When C8HKN4O2 (space group P21/c, no. 14) is calculated with r2SCAN+rVV10, the number of 2p electrons per nitrogen atom in filled states is 3.6, the normalized first moment of the occupied N 2p projected density of states about the VBM is -4.00 eV, the number of 1s electrons per hydrogen atom in filled states is 0.5 and the normalized first moment of the occupied H 1s projected density of states about the VBM is -8.75 eV.
When Ta5Pt (space group Cmmm) is calculated with PBEsol, the minimum optical phonon frequency ω_min at the Γ point (imaginary modes negative) is 85.32 1/cm.
When Nd2Te3 (space group Pnma, no. 62) is calculated with LDA, the volume is 30.5 Å3/atom. Measurements on it find a volume of 31.72 Å³/atom (153 K, diffraction).
We ran r²SCAN on Au6InPd (space group Amm2, no. 38) and found that its magnitude of CQ(In) is 75.0 MHz and its max. NQR freq. (In) is 12.4 MHz.
When GaHfTiZn (space group I-4m2, no. 119) is calculated with r²SCAN, the elastic tensor component C11 is 182 GPa, the elastic tensor component C12 is 79.0 GPa, the elastic tensor component C13 is 96.7 GPa, the elastic tensor component C33 is 159 GPa, the elastic tensor component C44 is 98.3 GPa and the elastic tensor component C66 is 58.7 GPa.
We ran r²SCAN on the (101) facet of GeLi (space group I41/a, no. 88) (Ge-terminated, with 2 Li beneath) and found that its E_vac − EF is 4.10 eV.
We ran HSE06 with spin–orbit coupling on mobile holes (h⁺) in Ag2BeGeSe4 (space group I-4, no. 82) and found that its thermoelectric power (TEP) at 900 K with doping of 1e+18 per cubic centimetre is 719 μV K⁻¹, its thermoelectric power (TEP) at 900 K with doping of 1e+19 per cubic centimetre is 522 μV K⁻¹, its thermoelectric power (TEP) at 900 K with doping of 1e+20 per cubic centimetre is 331 μV K⁻¹ and its thermoelectric power (TEP) at 900 K with doping of 1e+21 per cubic centimetre is 165 μV K⁻¹.
When CsLuNb2O8Rb2 (space group P-3m1, no. 164) is calculated with r²SCAN, the net magnetization is 0.00 μ_B/atom.
We ran AMSET without the carriers' screening of phonons (r2SCAN's bands fitted to HSE06's, with spin-orbit coupling) on Be4CdTe5 (space group I-4, no. 82) (temperature: 900, bands: hse06, carriers: electrons, doping: 19) and found that its n-type Seebeck coefficient S (10¹⁹ cm⁻³, 900 K, AMSET) is -463 μV K⁻¹, its peak n-type thermoelectric power factor S²σ at 900 K from AMSET is 28.0 μW/(cm K²), its (S²σ)_max along the best-performing axis (n-type, T = 900 K, AMSET) is 33.5 μW/(cm K²), its AMSET n-type PF_best/PF_worst at 900 K and the optimal doping for the best axis is 1.3 and its peak n-type ZT at 900 K with an assumed lattice thermal conductivity is 1.37.
We ran HSE06 on F4Ir (space group P212121, no. 19) and found that its calculated minimum direct band gap is 2.20 eV.
We ran r²SCAN on Co2Pt7 (space group Fmmm, no. 69) and found that its electronic DOS in a window of about ±0.4 eV centered on the Fermi energy is 0.816 states/eV per atom, its spin polarization near the Fermi level is -29.15 % and its maximum atom-resolved spin moment is 2.313 μ_B.
We ran Boltzmann equation in r2SCAN+rVV10 on BiS3Sc (space group Pnma, no. 62) (temperature: 300) and found that its mean κ_lat at T = 300 K obtained by solving the phonon Boltzmann equation with r2SCAN force constants is 2.73 W/(m·K), its lowest directional κL at 300 K (r2SCAN, phonon BTE) is 1.26 W/(m·K), its lattice thermal conductivity anisotropy ratio κ_max/κ_min at 300 K (BTE, r2SCAN) is 4.21, its mode-averaged phonon linewidth normalized by frequency at 300 K in r2SCAN with van der Waals corrections is 2.1 % and its relative coherence contribution to the lattice thermal conductivity at 300 K (dispersion-corrected r2SCAN) is 7.70 %.
We ran r²SCAN on Cd4HgO5 (space group I4/m, no. 87) and found that its incompressibility is 146 GPa.
We ran PET-OMat-S (machine-learned potential) on AgPdY2 (space group Fm-3m, no. 225) and found that its ΔHf is -0.61 eV atom⁻¹.
We ran r²SCAN on Al3C3Ti4V2 (space group C2/c, no. 15) and found that its incompressibility is 159 GPa.
When 193Ir Mössbauer spectroscopy of Ir2MgTi (space group Fm-3m, no. 225) is calculated with r²SCAN, the isomer shift at Ir nuclei with respect to a metallic Ir absorber is 0.57 mm/s and the Mössbauer quadrupole splitting of iridium is 0.00 mm/s.
When 119Sn Mössbauer spectroscopy of MnPd9Sn2 (space group P4/mmm, no. 123) is calculated with r²SCAN, the tin isomer shift referenced to SnO2 or CaSnO3 is 1.67 mm/s, the Mössbauer quadrupole splitting of tin is 0.06 mm/s, the zz component of the Sn electric-field-gradient tensor in its principal axis system is -0.71 ×10²¹ V/m² and the EFG asymmetry parameter η at the Sn site is 0.00.
When CO3Sr (space group R3m, no. 160) is calculated with HSE12s, the calculated band gap is 6.69 eV.
We ran r2SCAN+rVV10 shifted to the HSE06 gap on tetragonal Br6Rb2Te and found that its refractive index perpendicular to the c axis at 589 nm is 2.41 and its refractive index for 589 nm light polarised parallel to the c-axis is 2.40.
We ran r²SCAN on Al5Sr2Zn3 (space group P-4m2, no. 115) and found that its elastic tensor component C11 is 105 GPa, its elastic tensor component C12 is 23.3 GPa, its elastic tensor component C13 is 45.9 GPa, its elastic tensor component C33 is 91.9 GPa, its elastic tensor component C44 is 45.1 GPa and its elastic tensor component C66 is 36.1 GPa.
We ran PBEsol on HfTi2Zn3 (space group P4/mmm) and found that its Hill shear modulus is 51.79 GPa, its Young's modulus E in the Hill approximation is 136.7 GPa, its elastic tensor component C11 is 151.4 GPa, its elastic tensor component C12 is 113.3 GPa, its elastic tensor component C13 is 114.6 GPa and its elastic tensor component C33 is 152.3 GPa.
We ran r2SCAN+rVV10 on Ag2S4W (space group P-42m, no. 111) and found that its me* (∥ ab) is 1.8 m₀ and its electron effective mass along c is 0.83 m₀.
We ran r²SCAN on Zr3Mn2Ga6 (space group Pmmn) and found that its Mn–Ga nearest-neighbor distance is 2.56 Å, its nearest-neighbour Ga–Ga distance is 2.59 Å and its Zr–Ga nearest-neighbor distance is 2.75 Å.
When a neutral oxygen vacancy in quartz-type GaO4P (6c site (0.09, 0.68, 0.27), under O-rich conditions) is calculated with r²SCAN, the unrelaxed defect formation energy is 5.29 eV and the change in net magnetic moment is 0.0 μ_B.